When monoclinic lithium yttrium silver sulfide (LiY2AgS4) in #10 is calculated with HSE06 hybrid DFT, the calculated minimum direct band gap is 3.09 eV and the calculated band gap with SOC is 2.66 eV.

We ran r²SCAN+D3(BJ) on triclinic C10H7F2N3O in #2 (at 1 gigapascals) and found that its cell volume per atom is 9.3 Å³/atom. Experimentally, C10H7F2N3O (P-1) at ambient pressure has a volume of 10.66 Å³/atom (294 K, diffraction).

We ran r²SCAN+rVV10 on P6/mmm ZrB2(10-11) on P6/mmm ScB2(10-11) and found that its ideal work of separation is 5.97 J/m², its minimum interfacial distance is 1.81 Å and its contact potential difference (CPD) is 0.352 eV.

We ran DFT (PBEsol) on monoclinic gallium aluminum nitride (GaAl3N4) in #12 (-0.5% biaxial strain parallel to (001)) and found that its energy difference ΔE with respect to the unstrained lattice is 0.834 meV atom⁻¹ and its mean in-plane normal stress in the tension-positive convention is -2.783 GPa.

We ran PBEsol+DMFT on tetragonal intermetallic CoNi5 in #123 (+1.5% biaxial strain parallel to (001)) and found that its largest long-lived d-shell local moment in the paramagnetic state is 1.150 μB, its max. d-shell μ_inst is 1.717 μB and its mass enhancement m*/m is 2.392.

We ran r2SCAN meta-GGA on orthorhombic La2YRhPd2Sn3 in #38 and found that its lanthanum electric field gradient (V_zz) is 6.50 ×10²¹ V/m², its η_Q(La) is 0.33, its La NQCC (absolute value) is 32.4 MHz, its position of the highest-frequency peak in the lanthanum NQR spectrum is 6.86 MHz, its yttrium electric field gradient (V_zz) is 1.24 ×10²¹ V/m² and its η_Q(Y) is 0.08.

When MgZnRb2F6 in Fm-3m is calculated with vdW-DF3-opt1, the min. optical phonon freq. at Γ (imag. as negative) is 110.5 cm^-1.

We ran r2SCAN meta-GGA on tetragonal LaCu4GeP2 in #129 and found that its real relative permittivity (n² − k²) at 633 nm is 5.7 and its imaginary part of the relative permittivity at 633 nm is 18.

When CB electrons in rhombohedral Ge2SeS in #160 is calculated with HSE06+SOC, the Seebeck coefficient α for a doping density of 1e+18/cm³ at 600 K is -588 uV/K, the Seebeck coefficient α for a doping density of 1e+19/cm³ at 600 K is -412 uV/K, the Seebeck coefficient α for a doping density of 1e+20/cm³ at 600 K is -222 uV/K and the Seebeck coefficient α for a doping density of 1e+21/cm³ at 600 K is -72 uV/K.

When tetragonal yttrium manganese cobalt silicide (YMnCoSi2) in #129 is calculated with r2SCAN meta-GGA, the shear modulus is 91 GPa and the Young's modulus E is 217 GPa.

When rhombohedral gallium aluminum oxide (Ga3AlO6) in #148 is calculated with HSE06 hybrid DFT, the calculated E_gap is 5.28 eV. When Al0.5Ga1.5O3 (alloy, monoclinic beta, C2/m) is measured, the band gap is 5.15 eV (film, XPS energy loss onset).

When rhombohedral copper chromium fluoride (CuCrF6) in #148 is calculated with r²SCAN+U, the calculated E_gap is 0.64 eV.

When GaAs1−xSbx (x = 0.5)/CdS1−xSex (x = 0.125), strained to InP (110) is calculated with HSE06+SOC (remark: this method failed a lab check: barrier for electrons), the conduction band offset ΔE_c (positive if lower in GaAs0.5Sb0.5) is -0.450 eV.

We ran r2SCAN meta-GGA on hexagonal scandium platinum arsenide (Sc6PtAs2) in #189 and found that its L* value is 70, its a* coordinate in CIELAB color space is 9, its CIE b* is 8 and its metric chroma C*_ab is 12.

When AgMgGaTe3 in Cm (at 300 K) is calculated with r²SCAN+rVV10, the frequency ω at which the normalized cumulative κ_L of 100 nm grains reaches 50% is 39 cm^-1 and the frequency ω at which the normalized cumulative κ_L of 100 nm grains reaches 90% is 90 cm^-1.

We ran r²SCAN+rVV10 on tetragonal Sr4SiP4 in #137 and found that its effective mass of conduction electrons within the a–b plane is 0.51 m0 and its effective mass of electrons along the crystallographic c axis is 2.0 m0.

We ran r²SCAN+SOC on electrons in Ag2MgSiTe4 in I-42m (remark: The undoped crystal's own electrons and holes change the coefficient by 10 μV/K or more up to 10¹⁸ per cm³ at 900 K, and the second set's often at heavier doping and lower temperature too. Those values hang on the gap, and on giving electrons and holes the same relaxation time. r2SCAN usually makes a gap too narrow. HSE06 gives these bands a gap of 1.22 eV) and found that its Seebeck coefficient α for a doping density of 1e+18/cm³ at 900 K is -525 uV/K, its Seebeck coefficient α for a doping density of 1e+19/cm³ at 900 K is -397 uV/K, its Seebeck coefficient α for a doping density of 1e+20/cm³ at 900 K is -226 uV/K and its Seebeck coefficient α for a doping density of 1e+21/cm³ at 900 K is -98 uV/K.

We ran r2SCAN meta-GGA on tetragonal intermetallic Sr4MgZn in #123 and found that its optical absorption per unit volume of a small spherical particle in water between 400 and 700 nm is 51 μm²/μm³ and its optical absorption per unit volume of a small spherical particle in water between 700 and 1350 nm is 6.8 μm²/μm³.

We ran r2SCAN meta-GGA on orthorhombic mercury beryllium sulfide (HgBeS2) in #33 (at 300 kelvin) and found that its median heat-carrier MFP is 32 nm, its median group velocity of heat-carrying phonons is 1.9 km/s and its median phonon lifetime (heat-carrying modes) is 20 ps.

When RbLiMgS2 in I-4m2 is calculated with r2SCAN meta-GGA, the electron band mass is 0.32 m0.

When hexagonal intermetallic Hf3Rh2Au3 in #189 is calculated with r2SCAN meta-GGA, the imaginary part of the dielectric constant due to interband transitions at 0.5 eV is 67, the imaginary part of the dielectric constant due to interband transitions at 0.75 eV is 43, the imaginary part of the dielectric constant due to interband transitions at 1 eV is 46, the imaginary part of the dielectric constant due to interband transitions at 1.25 eV is 38, the imaginary part of the dielectric constant due to interband transitions at 1.5 eV is 22 and the imaginary part of the dielectric constant due to interband transitions at 2 eV is 16.

When CoPtNi2Si4 in Pm (-1% uniaxial strain along [100]) is calculated with DFT (PBEsol), the calculated E_gap is 0.00 eV.

When the Hf-O pair (Hf_Si–O_N) in beta-Si3N4 is calculated with r2SCAN meta-GGA (remark: the host may rearrange around Hf_Si–O_N(-1); the host may rearrange around O_N(-1)), the complex binding energy (energy cost of separating the pair) for Hf_Si[0] + O_N[-1] → (Hf_Si–O_N)[-1] is 1.00 eV.

When orthorhombic intermetallic Sc6PdCu2 in #71 is calculated with r2SCAN meta-GGA, the magnetic polarization J is 0.049 T and the spin polarization P at the Fermi energy is 15 %.

We ran HSE06 hybrid DFT on orthorhombic potassium silver vanadium sulfide (K2AgVS4) in #70 and found that its calculated minimum direct band gap is 2.48 eV, its density ρ is 2.80 g/cm3 and its E_hull (compound itself excluded from the hull) is -9 meV atom⁻¹.

We ran r2SCAN meta-GGA on Ca4Pd2Ag5 in P2/m and found that its unscreened Drude plasma energy is 4.98 eV, its unscreened plasma energy (minimum over polarisation directions) is 4.57 eV, its energy of the lowest plasmon mode is 9.39 eV, its Q_LSP (−ε′/ε″) at 633 nm is 0.67, its solar energy absorption of an opaque layer is 36 % and its visible light transmission (VLT) through a 10 nm film is 41 %.

We ran r²SCAN+rVV10 with HSE06 band edges on an Al-for-Ge substitution in high-temperature GeS2 (4e position (0.17, 0.69, 0.78), grown under conditions most conducive to this defect) and found that its defect formation energy of the +1 charge state for E_F at the valence band edge is 1.10 eV, its defect formation energy of the 0 charge state for E_F at the valence band edge is 1.15 eV and its defect formation energy of the -1 charge state for E_F at the valence band edge is 2.13 eV.

When MgLa2IrO6 in P21/c is calculated with HSE06 hybrid DFT, the maximum atom-resolved spin moment is 0.585 μB. Experiment gives it an ordered moment of 0.6 μB (for Ir, new refinement of earlier neutron powder data).

When orthorhombic intermetallic Ti2MnCo3 in #65 is calculated with r2SCAN meta-GGA, the logarithmic volume derivative of the magnetic moment is 1.12 and the bulk modulus of elasticity is 164 GPa.

When orthorhombic intermetallic Sc6Ru5Au in #71 is calculated with r2SCAN meta-GGA, the Drude plasma energy ħΩ_p is 5.58 eV, the RMS Fermi velocity is 6.21 ×10⁵ m/s, the bulk resistivity × electron mean free path is 10.4 ×10⁻¹⁶ Ω m², the smallest principal plasma frequency is 5.44 eV, the highest plasma frequency ω_p in any direction is 5.81 eV and the ρ_0λ along the best axis is 9.73 ×10⁻¹⁶ Ω m².

We ran r²SCAN with HSE06 band edges on a Ga-site vacancy in tetragonal niobium iridium gallium antimonide (Nb2Ir2GaSb) in #122 and found that its number of unpaired electrons in the +2 charge state is 1.

When rhombohedral cesium cerium samarium sulfide (Cs4CeSm3S8) in #166 is calculated with r²SCAN+rVV10, the electron band mass is 0.55 m0.